Compound; Space group; System; measured; Theory; Result
KMoF4; C2/m; -; -; r2SCAN; "largest altermagnetic band splitting 0.02 eV; avg. altermagnetic splitting ΔE_avg 0.004 eV; E(lowest non-altermagnetic order) − E(lowest altermagnetic order) 0.0 meV per magnetic atom"
Li4CdP2; R3m; -; -; r2SCAN+rVV10; volume 16.1 Å³ per atom
bismuth tellurium chloride; P63mc; -; band gap = 0.7 eV (polar hexagonal layered, optical spectroscopy); HSE06; calculated energy band gap 1.83 eV
RaAgAu; P-6m2; -; -; r2SCAN; volume 30.7 Å³ per atom
CsGaSn2S6; P1; -; -; r2SCAN; "calculated density 3.72 g/cm^3; formation energy with respect to competing phases -10 meV per atom; energy of cohesion 3.58 eV per atom"
YHS; P-6m2; temperature: 300, bands: hse06, carriers: holes, doping: 19; -; AMSET (r2SCAN's bands fitted to HSE06's, with spin-orbit coupling); "Seebeck coefficient calculated with AMSET at room temperature and a hole concentration of 10¹⁹ cm⁻³ 153 uV/K; p-type PF_max (AMSET, 300 K) 7.5 μW/(cm K²); peak p-type ZT at room temperature with an assumed lattice thermal conductivity 0.18"
MnFeTeO6; P42nm; -; -; r2SCAN+U; calculated density 5.66 g/cm^3
LiCdInSe3; Cm; -; -; r2SCAN+rVV10; "maximum Brillouin figure of merit n⁷p²/(ρv) 219 10⁻⁹ m² s/kg; pressure coefficient of the mean refractive index 6.54 10⁻³ per GPa; largest stress-optical coefficient 27.97 per TPa; maximum acousto-optical figure of merit n⁶p²/(ρv³) for longitudinal sound waves 7.83 10⁻¹⁵ s³/kg"
PrNi2Ge2; P4/nmm; -; -; PBE; E_form -0.68 eV per atom
tetragonal barium metatitanate; -; -1% uniaxial strain along [100]; unstrained BaTiO3 (P4mm): smallest direct gap = 3.05 eV (298 K, optical absorption); GW (G0W0@PBE); calculated direct band gap 3.883 eV
rhombohedral perovskite lanthanum aluminium oxide; -; at 12 GPa; LaAlO3 (perovskite, R-3c) at ambient pressure: band gap = 5.6 eV; HSE06@PBE; calculated energy band gap 5.54 eV
NiFe2TiO6; R-3; -; -; r2SCAN+rVV10; calculated direct band gap 1.46 eV